Simulation summary

ZrAsP (Pnma) was studied in r²SCAN, where its unscreened plasma frequency equals 2.01 eV, its rms Fermi velocity ⟨v_F²⟩^(1/2) equals 5.29 ×10⁵ m/s, its λ × ρ0 equals 68.1 ×10⁻¹⁶ Ω m², its lowest Drude plasma frequency equals 1.32 eV, its maximum Drude plasma frequency equals 2.34 eV and its product of bulk resistivity and mean free path (ρ0λ) along the optimal axis equals 47.7 ×10⁻¹⁶ Ω m².
Within r2SCAN+U, Mn2NbO3(PO4) (Cm) (at 300 kelvin) is found to have a cutoff frequency for 50% of the phonon heat transport in 100 nm grains of 71 1/cm and a cutoff frequency for 90% of the phonon heat transport in 100 nm grains of 251 1/cm.
Within LDA, C4H3Cl2NS (P2_1/c) is found to have a volume of 12.9 Å³/atom. In experiments on it, the volume is 15.05 Å³/atom (293 K, diffraction).
Within GGA-PBEsol, SnPb2CGe2 (I-4m2) (+5.4% [001]/[110] shear strain) is found to have a lowest zone-center optical phonon frequency (negative if imaginary) of 33.22 1/cm.
Within r²SCAN, a (10-10)-oriented surface of TmRhSn (P-62m) (top layer Tm, then Rh) is found to have an out-of-plane displacement of outer thulium atoms (positive away from the slab centre) of -0.24 Å.
Within r²SCAN, Sr2PdPt4In3 (P-4m2) is found to have an elastic constant C11 of 113 GPa, an elastic constant C12 of 74.8 GPa, an elastic constant C13 of 89.6 GPa, an elastic constant C33 of 145 GPa, an elastic constant C44 of 24.9 GPa and an elastic constant C66 of 34.2 GPa.
TlErSe2 (R-3m) (at 600 kelvin) was studied in r2SCAN+rVV10, where its median free path ℓ of the phonons that carry heat equals 4.0 nm, its median group speed of heat-conducting phonon modes equals 1.6 km/s and its median τph (heat carriers) equals 2.8 ps.
Within GGA-PBEsol, strontium orthogermanate (Sr2GeO4) (Fddd) is found to have an average ε∞ of 3.303 and a n_avg (long-wavelength limit, mean over directions) of 1.817.
A vacant Ga site in gallium(II) selenide (GaSe) (C2/m) (Wyckoff 4i, x = 0.25, y = 0, z = 0.7, growth conditions giving the defect its lowest formation energy) was studied in r2SCAN+rVV10 with HSE06 band edges (remark: further charges may be stable), where its E_f(q = +2, EF = E_VBM) equals 2.13 eV, its E_f(q = +1, EF = E_VBM) equals 1.68 eV, its E_f(q = 0, EF = E_VBM) equals 2.20 eV, its E_f(q = -1, EF = E_VBM) equals 2.35 eV, its E_f(q = -2, EF = E_VBM) equals 4.31 eV and its E_f(q = -3, EF = E_VBM) equals 6.17 eV.
Pd3Cu2Zn4 (C2/m) was studied in r²SCAN, where its average interband ε₂ between 800 and 2500 nm equals 22.
Within r²SCAN, Na2HgO2 (I4/mmm) is found to have a bulk modulus K of 51 GPa.
Within r2SCAN+SOC, YCoSn (Pnma) is found to have an orbital moment of Co for a-axis magnetisation of 0.078 Bohr magnetons and an orbital magnetic moment of cobalt with spins along c of 0.079 Bohr magnetons.
Within r2SCAN+rVV10, KP7 (Pbcm) is found to have a Bader volume averaged over K sites of 22.5 Å3 and a Bader volume averaged over P sites of 23.9 Å3.
ordered Si0.5Ge0.5 (P6_3mc) was studied in GFN1-xTB (tight binding), where its lowest zone-center optical phonon frequency (negative if imaginary) equals 42.49 1/cm.
Ca2SnTe3 (Immm) (-2% strain applied along the [010] axis) was studied in r²SCAN, where its low-frequency dielectric constant equals 58.5.
LiAgMgSiSe3Te (P1) was studied in HSE, where its computed minimum direct band gap equals 2.312 eV.
VRuNi2 (P4/mmm) was studied in HSE, where its lowest zone-center optical phonon frequency (negative if imaginary) equals 137.7 1/cm.
A neutral vacant Cd site (site 1 of 2) in Cd2Zn5S7 (R3m) (relative to the pure elements, supercell of 42 atoms) was studied in r²SCAN, where its formation energy equals 4.00 eV.
AcTiO3Cl (C2/m) was studied in r²SCAN, where its volume equals 17.6 Å³/atom.
Within r2SCANh, carbon diselenide (CSe2) (Cmce) is found to have a computed band-gap energy of 2.57 eV.
K8Rh3O8 (C2/m) was studied in r²SCAN, where its Js equals 0.030 T and its spin polarization at EF equals 100 %.
ZnCdNbN3 (Cm) was studied in GGA-PBEsol, where its orientationally averaged effective hole mass (harmonic average) equals 1.459 m₀ and its median ħω of optical transitions equals 5.156 eV.
RhPd2Zn3Ga3 (P-62m) was studied in r²SCAN, where its 4d orbital population per Rh atom (occupied states) equals 8.4, its occupied Rh 4d band center relative to the Fermi level equals -2.93 eV, its 4d orbital population per Pd atom (occupied states) equals 9.4, its occupied Pd 4d band center relative to the Fermi level equals -3.51 eV, its 3d orbital population per Zn atom (occupied states) equals 10 and its occupied Zn 3d band center relative to the Fermi level equals -7.58 eV.
Within AM05, Sr2In6Si (P-3m1) is found to have an electronic density of states near the Fermi level (within about 0.2 eV) of 0.464 states/eV per atom.